Simulation summary

## Ti3Fe2Sn3 (P-62m)
r²SCAN results
maximum local spin magnetic moment μ_spin within a sphere: 2.16 μB
average spin splitting in the highest 1 eV of occupied states: 0.013 eV
mean spin splitting ⟨ΔEs⟩ of the empty bands (lowest 1 eV): 0.014 eV
maximum spin polarisation of the current: 0.0 %
min E(other magnetic orders) − min E(altermagnetic orders): 46 meV per magnetic atom

## LaYMn2Si4 (Pm)
r²SCAN results
maximum local spin magnetic moment μ_spin within a sphere: 3.03 μB

## Ba2LaIr3O12 (R-3m)
r²SCAN results
maximum local spin magnetic moment μ_spin within a sphere: 0.69 μB

## MnRhPdCu (Pma2)
r²SCAN results
maximum local spin magnetic moment μ_spin within a sphere: 3.90 μB

## Gd2Si4CN6 (P2_1/c)
r²SCAN results
maximum local spin magnetic moment μ_spin within a sphere: 6.88 μB
min E(other magnetic orders) − min E(altermagnetic orders): -0.6 meV per magnetic atom

## Li2PdF5 (Cmcm)
r²SCAN results
maximum local spin magnetic moment μ_spin within a sphere: 0.50 μB

## CePd2Ga2 (P4/nmm)
r²SCAN results
maximum local spin magnetic moment μ_spin within a sphere: 1.01 μB

## V6GaSn (Amm2)
r²SCAN results
maximum local spin magnetic moment μ_spin within a sphere: 1.51 μB
min E(other magnetic orders) − min E(altermagnetic orders): -37 meV per magnetic atom

## Sr3RhAmO6 (R-3c)
r²SCAN results
maximum local spin magnetic moment μ_spin within a sphere: 5.37 μB

## Sr2NiMoO6 (Fm-3m)
r²SCAN+U results
maximum local spin magnetic moment μ_spin within a sphere: 1.70 μB
lab value: Sr2NiMoO6 (I4/m): ordered moment = 1.88 μB (for Ni, at 20 K, by neutron diffraction, on a powder)

## Cr2NiPd6 (Fmmm)
r²SCAN results
maximum local spin magnetic moment μ_spin within a sphere: 3.02 μB

## ScWMn4 (F-43m)
r²SCAN results
maximum local spin magnetic moment μ_spin within a sphere: 3.05 μB
min E(other magnetic orders) − min E(altermagnetic orders): -26 meV per magnetic atom